Within r²SCAN+rVV10 with HSE06 band edges, a Sn substitutional on As (Sn<sub>As</sub>) in As2 S1 Se2 [C2/m] (4i position, fractional coordinates 0.11, 0, 0.42) is found to have a transition level above valence band (+1/-1) of 0.24 eV and a transition level below conduction band (+1/-1) of 0.87 eV.
As measured, InP (zincblende, F-43m) has a static permittivity of 12.4 (298 K). Within r²SCAN and r²SCAN+rVV10, wurtzite InP [P63mc] is found to have a static dielectric constant of 12.0.
Within r2SCAN meta-GGA, Co1 Fe2 Pt5 [Pbam] (remark: metallic, and in good metals electrons carry most of the heat) is found to have a bulk over shear modulus of 2.44, a longitudinal sound speed of 4.66 km/s, a transverse sound speed of 2.40 km/s, a mean sound speed of 2.69 km/s, a Debye temperature of 331 K and a minimum lattice thermal conductivity of 0.90 W/(m K).
Cu1 Pt2 Zn8 [Immm] was studied in r2SCAN meta-GGA, where its field gradient Vzz (Cu) equals 1.17 ×10²¹ V/m², its field gradient's asymmetry (Cu) equals 0.39, its quadrupole coupling size (Cu) equals 6.24 MHz and its highest NQR line (Cu) equals 3.20 MHz.
When LaCoSi (P4/nmm) is measured, the work function is 2.7 eV. Within r²SCAN+rVV10, the (001) surface of LaCoSi [P4/nmm] (ending in La over Si) is found to have a work function of 2.36 eV.
F9 Fr1 Ni2 Ra2 [R3m] was studied in r²SCAN+U, where its mean electron effective mass equals 13.00 m_e.
Within r²SCAN+SOC, Co1 Hf3 N1 [Cmcm] is found to have a spin magnetisation of 0.11 T.
Within r2SCAN meta-GGA, URuB4 [Cmmm] is found to have a field gradient Vzz (Ru) of 2.18 ×10²¹ V/m², a field gradient's asymmetry (Ru) of 0.62, a quadrupole coupling size (Ru) of 24.3 MHz and a highest NQR line (Ru) of 6.83 MHz.
Within r2SCAN meta-GGA, Au5 Ba1 Ca4 [P4/mmm] is found to have a plasma frequency of 5.08 eV, a rms Fermi velocity of 6.24 ×10⁵ m/s, a resistivity times mean free path of 13.2 ×10⁻¹⁶ Ω m², a lowest plasma frequency of 4.40 eV, a highest plasma frequency of 5.39 eV and a resistivity times mean free path along best axis of 11.7 ×10⁻¹⁶ Ω m².
Ca3 Na1 O6 Rh1 [R-3c] was studied in r²SCAN shifted to the HSE06 gap, where its refractive index at long wavelengths equals 2.82, its electronic permittivity equals 7.94, its refractive index at 589 nm equals 1.98, its birefringence at long wavelengths equals 0.621, its birefringence at 589 nm equals 2.001 and its onset of direct absorption at 1 per μm equals 1.42 eV.
Ca2 Co4 Ge4 Lu1 Y1 [C2/m] was studied in DFT (PBEsol), where its bulk modulus equals 87 GPa.
Within r2SCAN meta-GGA, F6 Fr2 Lu1 Rb1 [Fm-3m] is found to have a formation energy of -3.54 eV/atom.